{"compound": "Mn3V(PO4)4", "space_group": "Pm", "method": "r2SCAN+U", "electron density of states mass [m_e]": 1.8, "effective density of conduction states at 300 K [per cm³]": 6e+19, "distance to the next conduction band of its spin [eV]": 0.20, "distance to the conduction bottom of the other spin [eV]": 0.23, "hole mass [m_e]": 12, "hole density of states mass [m_e]": 6.6}
{"compound": "BiPdCl6", "space_group": "C2/m", "method": "r2SCAN+rVV10", "hole mass (at 12° from the normal to the ab plane) [m_e]": 0.60, "hole mass (along b) [m_e]": 0.84}
{"compound": "HoN", "space_group": "Fm-3m", "observed": "HoN (Fm-3m): smallest direct gap 1.48 eV (film, optical spectroscopy)", "method": "HSE", "remark": "4f levels left out", "calculated least direct gap [eV]": 1.36}
{"compound": "YIrIn₄", "space_group": "No. 63", "method": "r²SCAN", "resistivity times mean free path along worst axis [×10⁻¹⁶ Ω m²]": 29.2}
{"compound": "Ni3In", "space_group": "P63/mmc", "method": "GGA-PBEsol", "density of states within about 0.2 eV of the Fermi level [states/eV per atom]": 1.133, "spin polarisation near the Fermi level [%]": -37.11, "largest spin moment on one atom [μB]": 0.167}
{"compound": "Rb₂Pr₂PaSe₆", "space_group": "No. 12", "method": "r2SCAN+rVV10", "remark": "4f levels left out", "energy above hull [meV/atom]": 20, "density [g/cm³]": 5.00, "net moment without 4f moments [μB per formula unit]": 1, "formation energy with spin-orbit coupling [eV/atom]": -1.888}
{"compound": "MgP₂", "space_group": "No. 64", "system": "600 K", "method": "r²SCAN", "frequency below which heat is carried in 100 nm grains (50%) [cm-1]": 79, "frequency below which heat is carried in 100 nm grains (90%) [cm-1]": 199}
{"compound": "Ca₅AgZn₄", "space_group": "No. 123", "method": "r²SCAN", "electrons per atom (filled shells, Ag 4d)": 9.9, "band centre from the Fermi level (filled shells, Ag 4d) [eV]": -5.04, "electrons per atom (filled shells, Zn 3d)": 10, "band centre from the Fermi level (filled shells, Zn 3d) [eV]": -7.16}
{"compound": "ordered TiFeCoIn₀.₅Ga₀.₅", "space_group": "No. 115", "method": "r²SCAN", "largest spin moment within a sphere [μB]": 2.18, "mean spin splitting in the top 1 eV of filled states [eV]": 0.066, "mean spin splitting in the bottom 1 eV of empty states [eV]": 0.050, "largest spin polarisation of a current [%]": 19, "best other order less best altermagnet [meV per magnetic atom]": 2.2}
{"compound": "Zn₃TeS₂", "space_group": "No. 9", "system": "Vac(Te)", "method": "DD-RSH-CAM", "transition level above valence band (+2/0) [eV]": 1.54, "transition level below conduction band (+2/0) [eV]": 1.55}
{"compound": "ZrFe₄Sn", "space_group": "No. 216", "method": "r²SCAN", "states at the Fermi level per eV per atom of its element (Zr 4d)": 0.87, "states at the Fermi level per eV per atom of its element (Fe 3d)": 0.90, "states at the Fermi level per eV per atom of its element (Sn 5s)": 0.048, "states at the Fermi level per eV per atom of its element (Sn 5p)": 0.53}
{"compound": "CdₓZn₁₋ₓS (x = 0.625)", "space_group": "No. 186", "system": "random substitutional alloy", "method": "HSE", "calculated band gap [eV]": 2.5}
{"compound": "Ge₂Te₃", "space_group": "No. 166", "system": "two-dimensional (2D) nanosheet, 2-layer", "method": "rev-vdW-DF2", "cleavage energy [J/m2]": 0.4}
{"compound": "PbSnSSe", "space_group": "No. 10", "system": "Vac(Se)⁰, 32-atom supercell, elemental reference states", "method": "GGA-PBEsol", "formation energy [eV]": 1.9}
{"compound": "FeCr₃O₈", "space_group": "No. 65", "method": "r²SCAN", "density [g/cm³]": 5.07, "energy above competing phases [meV/atom]": 31, "cohesive energy [eV/atom]": 5.11, "states at Fermi level [per eV per atom]": 0.16}
{"compound": "Si₃P₄", "space_group": "No. 159", "method": "GGA-PBEsol", "remark": "doubtful", "mean electronic relative permittivity": 15.12, "long-wavelength refractive index (mean over directions)": 3.888}